crystal, space group, case, measured, functional, remark, enthalpy of formation [eV per atom]
monoclinic Al5Ga3P2Sb6, Pm, -, -, DFT (r2SCAN), -, -0.27
Ti0.5Hf0.5P2, Pnma, disordered solid solution, -, DFT (r2SCAN), -, -0.93
alpha-Co2Si, -, -, "formation enthalpy -27.6 kcal/mol (Co2Si type, orthorhombic)", OFR2, -, -0.42
rhombohedral Ag2Br6MnNa, R3, -, -, r2SCAN+U+rVV10, -, -0.89
monoclinic CoGa3Y2, Cm, -, -, N12, -, -0.67
cubic Ni6Zn2Zr3, Im-3m, -, -, DFT (r2SCAN), -, -0.43
YbP, Fm-3m, -, -, vdW-DF2, -, -1.22
monoclinic S4SnTi, P2/m, -, -, r2SCAN+rVV10, -, -0.94
tetragonal CaCoMg14O16, P4/mmm, -, -, r2SCAN+U, -, -2.91
cubic MoReV2, Fm-3m, -, -, DFT (r2SCAN), -, -0.33
CrPu(BO3)2, R-3, -, -, r2SCAN+U, -, -2.88
NiAl4Ge, P4/mmm, -, -, DFT (LDA), -, -0.27
triclinic C17H17I2N2P, P-1, -, -, r2SCAN+rVV10, -, 0.00
Ni2TiSn, Fm-3m, -, "formation enthalpy -187 kJ/mol (298 K, direct reaction calorimetry)", BEEF-vdW, -, -0.42
hexagonal ordered NiGa0.5Al0.5, P6_3/mmc, -, -, DFT (r2SCAN), -, -0.47
trigonal O3U, P-3m1, -, O3U (phase not stated): formation enthalpy -302 kcal/mol (298 K), r2SCAN+rVV10, -, -3.12
In5N2AsSb2, R3m, -, -, DFT (r2SCAN), -, 0.12
Fe2PdMn6, C2/m, -, -, DFT (PBEsol), not the ground state; doubtful, 0.05
cubic CdCs2F6Zn, Fm-3m, -, -, PET-MAD-S 1.6 (machine-learned potential), -, -2.78
monoclinic F5Fe2O2Sc, P2_1/c, -, -, r2SCAN+U, -, -2.92
tetragonal AlNb14Ti, P4/mmm, -, -, DFT (r2SCAN), -, -0.03
rhombohedral InMgZn17, R3m, -, -, DFT (r2SCAN), -, 0.03
WMo5N3, P3m1, -, -, r2SCAN+SOC, -, -0.27
trigonal Cl2Cu3H6MgO6, P-3m1, -, -, DFT (PBE), -, -1.04